First-principles data

* Ni1.833Zn1.167V2O8 (Cmce, orthorhombic), random solid solution: r²SCAN+U volume 10.8 Å3/atom
* WV2Re2Al (Pm, monoclinic), superlattice, 2/2 stacking: HSE volume 14.7 Å3/atom
* tetragonal BiOI (P4/nmm, tetragonal): r²SCAN+D4 volume 24.9 Å3/atom [observed: volume 24.34 Å³/atom (295 K, diffraction)]
* GaAl2Sb3 (Imm2): DFT-LDA volume 28.5 Å3/atom
* Fe6Co2Pt3Ni (Amm2): GGA-PBEsol volume 12.1 Å3/atom
* Hg2Te (P-4m2): r²SCAN+rVV10 volume 31.1 Å3/atom
* RbMgAs3O6 (R3): r²SCAN volume 18.5 Å3/atom
* TiCoPtAl (Pmma, orthorhombic): GGA-PBEsol volume 13.6 Å3/atom
* Mo6ReIr (Pm-3, cubic): r²SCAN volume 15.4 Å3/atom
* AuCu4 (I4/m, tetragonal): PET-OMat-S (machine-learned potential) volume 13.1 Å3/atom
* Y3Ir2PdSn3 (P-62m): r²SCAN volume 21.2 Å3/atom
* Mg5O(OH)8 (P-3m1): r²SCAN+rVV10 volume 8.0 Å3/atom
* SrMg2P2 (P-3m1, trigonal): PET-OMAD-S+D3(BJ) (machine-learned potential) volume 21.8 Å3/atom
* SrCu2Te2 (I4/mmm, tetragonal): HSE volume 24.9 Å3/atom
* SnGe5Se5Te (P3m1, trigonal), external pressure of 1 GPa: BEEF-vdW volume 25.9 Å3/atom
* TlScO3 (R3c, rhombohedral): r²SCAN volume 12.9 Å3/atom
* MgTi2Au (Pm, monoclinic): r²SCAN volume 17.4 Å3/atom
* Sc6NS2 (P21/c): r²SCAN volume 18.0 Å3/atom
* BaCu2P2 (P4/nmm): r²SCAN volume 18.3 Å3/atom
* FrMo3O8 (P-3m1, trigonal): r²SCAN+U volume 20.5 Å3/atom
* In4AlP4As (Imm2, orthorhombic): r²SCAN+D3(BJ) volume 24.8 Å3/atom
* Li7CoN4 (P42/nmc): r²SCAN volume 8.8 Å3/atom
* MgPb3S4 (C2/m, monoclinic): GGA-PBEsol volume 23.7 Å3/atom
* La6Ir3Sb (P2_1/m, monoclinic): r²SCAN volume 30.6 Å3/atom
* Sr2CuO2Cl2 (I4/mmm, tetragonal), +2% [110] uniaxial strain: DFT-LDA volume 16.5 Å3/atom [observed: unstrained Sr2CuO2Cl2 (I4/mmm): volume 17.63 Å³/atom (diffraction)]
* CuGeAsSe (Pmn21): r²SCAN volume 21.8 Å3/atom
* BiCu3S3 (P2_12_12_1, orthorhombic): MS2 (remark: it relaxed far from the starting structure) volume 18.1 Å3/atom [observed: volume 19.26 Å³/atom (diffraction)]
* Ca2Ni3CuGe2 (P3m1): r²SCAN volume 17.7 Å3/atom
* Na3Ce3SnS8 (R-3m, rhombohedral): r²SCAN+rVV10 volume 25.1 Å3/atom
* HfZrMo2Si2 (I4mm, tetragonal): GGA-PBEsol volume 16.6 Å3/atom
* AcMgPuO6 (P312): r²SCAN volume 15.0 Å3/atom
* CaRhSn3 (I4mm, tetragonal): BEEF-vdW volume 26.2 Å3/atom